DFT results

With DFT-r2SCAN, we obtain for monoclinic Sr2PtRuO6 in C2/m an energy above hull of 57 meV/atom, a cohesive energy of 5.12 eV/atom, a states at Fermi level of 0.08 per eV per atom, an unenhanced Sommerfeld coefficient of 2.0 mJ/(mol K²), a density of 6.96 g/cm³ and a formation energy with spin-orbit coupling of -1.866 eV/atom.
With Eliashberg theory (on r²SCAN's linear response, with PBEsol's spin-orbit correction), we obtain for hexagonal LaRhSn in P-62m a Sommerfeld coefficient γ in r2SCAN, with any correction for spin-orbit coupling of 13.66 mJ/(mol K²), a superconducting temperature by anisotropic Eliashberg theory in r2SCAN, with any correction for spin-orbit coupling of 7.2 K, an electron-phonon coupling λ of 0.94, a superconducting temperature by isotropic Eliashberg theory of 6.5 K, a spread of the superconducting gap over the Fermi surface in r2SCAN, with any correction for spin-orbit coupling of 28 % and a London penetration depth without defects in r2SCAN, with any correction for spin-orbit coupling of 105 nm. In experiments on it, the Sommerfeld coefficient is 11.16 mJ/(mol K²) (from the heat capacity, on a single crystal), the electron–phonon coupling constant is 0.47 (single crystal, by McMillan's formula, McMillan formula with mu* = 0.10) and the superconducting temperature is 1.9 K (from the heat capacity, on a single crystal).
With DFT-r2SCAN, we obtain for tetragonal YPd8Cu4 in I4/mmm an energy above hull of 13 meV/atom, a cohesive energy of 4.37 eV/atom, a states at Fermi level of 0.41 per eV per atom, an unenhanced Sommerfeld coefficient of 12.6 mJ/(mol K²) and a density of 10.26 g/cm³.
Calculations on monoclinic CuPdF4 in P21/c with r²SCAN+rVV10 yield an isochoric heat capacity (50 K) of 30.0 J/(mol K), an isochoric heat capacity (100 K) of 64.8 J/(mol K), an isochoric heat capacity (200 K) of 106.8 J/(mol K), an isochoric heat capacity (298 K) of 126.0 J/(mol K), an isochoric heat capacity (600 K) of 142.8 J/(mol K) and an isochoric heat capacity (1000 K) of 147.0 J/(mol K).
Calculations on hexagonal SrPt2Au3 in P6/mmm with DFT-r2SCAN yield an energy above hull of 65 meV/atom, a cohesive energy of 4.38 eV/atom, a states at Fermi level of 0.37 per eV per atom, an unenhanced Sommerfeld coefficient of 5.22 mJ/(mol K²), a density of 14.62 g/cm³ and a formation energy with spin-orbit coupling of -0.470 eV/atom.
With PBEsol+DMFT, we obtain for NiSi2P3 in Imm2 (+2% uniaxial strain along [100]) an electronic heat capacity coefficient γ of 4.608 mJ/(mol K²).
Calculations on rhombohedral Zr2Al4C5 in R-3m with DFT-r2SCAN yield an energy above hull of 29 meV/atom, a cohesive energy of 6.31 eV/atom, a states at Fermi level of 0.17 per eV per atom, an unenhanced Sommerfeld coefficient of 4.5 mJ/(mol K²) and a density of 4.40 g/cm³.
With PBEsol+DMFT, we obtain for orthorhombic Ta6VFe in Cmmm an electronic heat capacity coefficient γ of 22.880 mJ/(mol K²).
With DFT-r2SCAN, we obtain for tetragonal Sr2PdPt4Ge3 in P-4m2 an energy above hull of 53 meV/atom, a cohesive energy of 4.98 eV/atom, a states at Fermi level of 0.51 per eV per atom, an unenhanced Sommerfeld coefficient of 12.1 mJ/(mol K²), a density of 10.78 g/cm³ and a formation energy with spin-orbit coupling of -0.749 eV/atom.
Calculations on Mg9Sn5 in R-3 with DFT-r2SCAN yield an energy above hull of 42 meV/atom, a cohesive energy of 2.47 eV/atom, a states at Fermi level of 0.005 per eV per atom, an unenhanced Sommerfeld coefficient of 0.15 mJ/(mol K²), a density of 4.01 g/cm³ and a formation energy with spin-orbit coupling of -0.210 eV/atom.
Calculations on tetragonal LaBiTh2O4 in P4/nmm with r²SCAN, harmonic yield a ratio of the lowest phonon gap's upper edge to its lower (1 if there is no gap) by r2SCAN of 1, a zero-point energy by r2SCAN of 44.3 meV per atom and a vibrational entropy at 298 K by r2SCAN of 232.8 J/(mol K).
Calculations on rhombohedral Zr15WO9N16 in R3 with r²SCAN, quasi-harmonic to first order, at constant pressure, with the electrons' part, if any yield a heat capacity at constant pressure at 300 K by r2SCAN of 775 J/(mol K).
Calculations on orthorhombic Cu3GaGe in Pmmn with DFT-r2SCAN yield an energy above hull of 89 meV/atom, a cohesive energy of 3.67 eV/atom, a states at Fermi level of 0.26 per eV per atom, an unenhanced Sommerfeld coefficient of 3.10 mJ/(mol K²) and a density of 8.04 g/cm³.
Calculations on tetragonal Cu2FeInSe4 in I-42m with DFT-r2SCAN yield a vibrational entropy (50 K) of 45.6 J/(mol K), a vibrational entropy (100 K) of 118.4 J/(mol K), a vibrational entropy (200 K) of 230.4 J/(mol K), a vibrational entropy (298 K) of 304.0 J/(mol K), a vibrational entropy (600 K) of 440.0 J/(mol K) and a vibrational entropy (1000 K) of 540.8 J/(mol K).
Calculations on hexagonal Zr3CoAl3Si2 in P-62m with DFT-r2SCAN yield an energy above hull of 47 meV/atom, a cohesive energy of 5.37 eV/atom, a states at Fermi level of 0.44 per eV per atom, an unenhanced Sommerfeld coefficient of 9.27 mJ/(mol K²) and a density of 5.27 g/cm³.
With r²SCAN+U, we obtain for orthorhombic TmVO3 in Pnma a vibrational entropy (50 K) of 6.5 J/(mol K), a vibrational entropy (100 K) of 23.0 J/(mol K), a vibrational entropy (200 K) of 61.5 J/(mol K), a vibrational entropy (298 K) of 96.0 J/(mol K), a vibrational entropy (600 K) of 171.5 J/(mol K) and a vibrational entropy (1000 K) of 232.5 J/(mol K).